Computed values

[HSE06] Gd2V2O7 in C2, #5: ε_inf = 4.34, optical refractive index = 2.08, birefringence δ = 0.238, optical reflectivity at photon energies below E_g = 0.124, electronic dipole polarizability = 20.6 Å³ per formula unit
[r²SCAN+U+rVV10] Mn5VCl12 in C2/m, #12: hole eff. mass (in-plane) = 21 m₀, m_h* (DOS) = 19 m₀, N_V (300 K) = 2.1e+21 cm^-3, splitting between the top valence band and the next same-spin band = 0.00 eV, separation of the valence-band edges of the two spin channels = 1.14 eV
[HSE06] BiGaTeO6 in P312, #149: calculated energy band gap = 3.58 eV [measured: band gap = 3.49 eV (298 K, UV-vis diffuse reflectance)]
[r²SCAN+rVV10 with HSE06 band edges] Mo2SeS3 in P-6m2, #187, sulfur vacancy (VS), Wyckoff position 2g (0, 0, 0.31), chemical potential limit giving the lowest defect formation energy: formation energy with the Fermi level at midgap = 1.78 eV
[r²SCAN+rVV10 and r²SCAN] MoTe4Br in P-1, #2: electron Fröhlich coupling constant = 0.860, electron-polaron binding energy E_b = 11 meV, electron-polaron mass m_pol = 0.53 m₀, mean polar LO phonon energy = 13 meV
[HSE06] Ba2LaTaO6 in C2/m, #12, at 5 GPa: lowest zone-centre optic mode frequency (negative when imaginary) = 70.29 cm-1
[r²SCAN] ZrAuZn11 in C2/m, #12: N(E_F) including spin-orbit coupling = 0.21 per eV per atom
[GAM] ZrNbGa in P4/nmm, #129, (100) facet, d_slab = 3.8 Å: DOS within ~0.2 eV of E_F = 1.294 states/eV per atom
[r²SCAN] Hf3Ti4Bi2 in C2/m: Fermi-level density of states = 0.68 per eV per atom
[r²SCAN+rVV10 with HSE06 band edges] CaSn2F6 in P-1, #2, lanthanum dopant on a calcium site (LaCa), at the allowed chemical potentials that minimize its formation energy: charge-state +1 formation energy (E_F at the VB maximum) = -1.65 eV, charge-state 0 formation energy (E_F at the VB maximum) = 1.61 eV, charge-state -1 formation energy (E_F at the VB maximum) = 5.61 eV
[r²SCAN+rVV10] CrO3 in Pnma, #62, (111) facet, spin polarization neglected (remark: perhaps lowered by a distortion): surface energy = 0.39 J/m2
[r²SCAN] EuLa2Ga3 in P4/mmm, #123: lowest zone-centre optic mode frequency (negative when imaginary) = 57.52 cm-1
[r²SCAN with HSE06 band edges] 6H-SiC(0001) contacted by ScAg4 (remark: this method failed its lab check): Φ_Bn = 0.96 eV, Φ_Bp = 1.95 eV
[r²SCAN] CrHf3N5 in P-1, #2: V/N = 12.2 Å³ per atom
[r²SCAN] ScZnGa4 in Immm: imaginary dielectric function ε_2 (interband only) at 0.5 eV = 57, imaginary dielectric function ε_2 (interband only) at 0.75 eV = 77, imaginary dielectric function ε_2 (interband only) at 1 eV = 72, imaginary dielectric function ε_2 (interband only) at 1.25 eV = 52, imaginary dielectric function ε_2 (interband only) at 1.5 eV = 44, imaginary dielectric function ε_2 (interband only) at 2 eV = 31
[r²SCAN+U+rVV10 shifted to the HSE06 gap] Fr3Mn2Br7 in I4/mmm, #139: long-wavelength limit of the optical refractive index n_∞ = 1.84, ε_inf = 3.40, real part of the complex refractive index at 589 nm = 1.89, Δn (long-wavelength limit) = 0.000, double refraction for 589 nm light = 0.001, V_d = 29
[r²SCAN] Mo2Fe3B2 in Cmmm, #65: distance between nearest boron atoms = 1.81 Å, Mo–B nearest-neighbor distance = 2.28 Å, Fe–B nearest-neighbor distance = 2.34 Å, distance between nearest iron atoms = 2.53 Å
[r²SCAN] YScO2Se in P2_1/m, #11, at T = 300 K: a-axis κ_ph within one 100 nm crystallite = 3.1 W/(m·K), b-axis κ_ph within one 100 nm crystallite = 7.7 W/(m·K), lattice thermal conductivity along the c axis within a single 100 nm grain = 4.5 W/(m·K)
[r²SCAN] Ba3Hf2TiO9 in P-3m1, #164: electron Fröhlich coupling constant = 2.66, electron-polaron binding energy E_b = 205 meV, electron-polaron mass m_pol = 1.6 m₀, hole Fröhlich coupling constant = 3.63, binding energy of the hole polaron = 285 meV, polaron effective mass m_p* (holes) = 4.6 m₀
[r²SCAN] BaRuTeO6 in P312, #149: O c-axis RMS displacement at 298 K = 0.099 Å, square root of the mean-square displacement (MSD) of O along an axis normal to c at 298 K = 0.094 Å
[r²SCAN] MgZr3Ru2 in P4/mmm, #123: Zr 4d partial density of states at the Fermi level per eV per Zr atom = 0.31, Ru 4d partial density of states at the Fermi level per eV per Ru atom = 0.18
[HSE06] Mn2HfWO8 in Cmmm, #65: calculated energy band gap = 2.68 eV
[r²SCAN+rVV10] KCdAs in P4/nmm, #129: vibrational contribution to the free energy at 50 K = 20 meV per atom, vibrational contribution to the free energy at 100 K = 14 meV per atom, vibrational contribution to the free energy at 200 K = -13 meV per atom, vibrational contribution to the free energy at 298 K = -51 meV per atom, vibrational contribution to the free energy at 600 K = -213 meV per atom, vibrational contribution to the free energy at 1000 K = -487 meV per atom
[r²SCAN+SOC] Pd2InO4 in I41/a, neutral Pd vacancy, 28-atom cell: DOS within ~0.4 eV of E_F = 0.593 states/eV per atom
[r²SCAN] Ga4Sn in C2/m, #12: bandwidth of hyperbolic dispersion = 0.00 eV, mean interband ε″ (800–2500 nm) = 84
[r²SCAN with HSE06 band edges] trirutile ZnSb2O6, oxygen interstitial (O_i), at the allowed chemical potentials that minimize its formation energy: formation energy with the Fermi level at midgap = 3.75 eV
[HSE06] Co5Pt6 in Immm (remark: doubtful: it relaxed to a cell whose proportions differ from the given one's by over 8%): V/N = 14.7 Å³ per atom
[r²SCAN] Au4AgSn3 in Pmm2, +1% uniaxial strain along [001] (remark: without LO-TO splitting): highest-frequency Γ mode without LO–TO splitting = 169 cm-1
[r²SCAN shifted to the HSE06 gap] ScMoO4Cl in C2/m, #12: direct absorption onset at α = 1 μm⁻¹ = 4.58 eV, calculated offset of the absorption onset above the band gap = 0.07 eV, direct absorption onset at α = 10 μm⁻¹ = 4.91 eV, α_dir(589 nm) = 0.00 per μm, ideal solar cell efficiency η (thickness L = 0.5 μm, direct absorption) = 0.0 %
[r²SCAN+rVV10] SrMg2As2 in P-3m1, #164: in-plane (ab) hole effective mass = 0.63 m₀, c-axis hole effective mass = 0.61 m₀
[r²SCAN+rVV10] ZrGeCl6 in C2/m: energy above the ground-state hull = 35 meV per atom, E_coh = 3.92 eV/atom, mass per unit volume = 2.99 g/cm³
[r²SCAN+rVV10] CuC4ONH7Cl in C2/m, #12: single-crystal elastic constant C46 = 3.5 GPa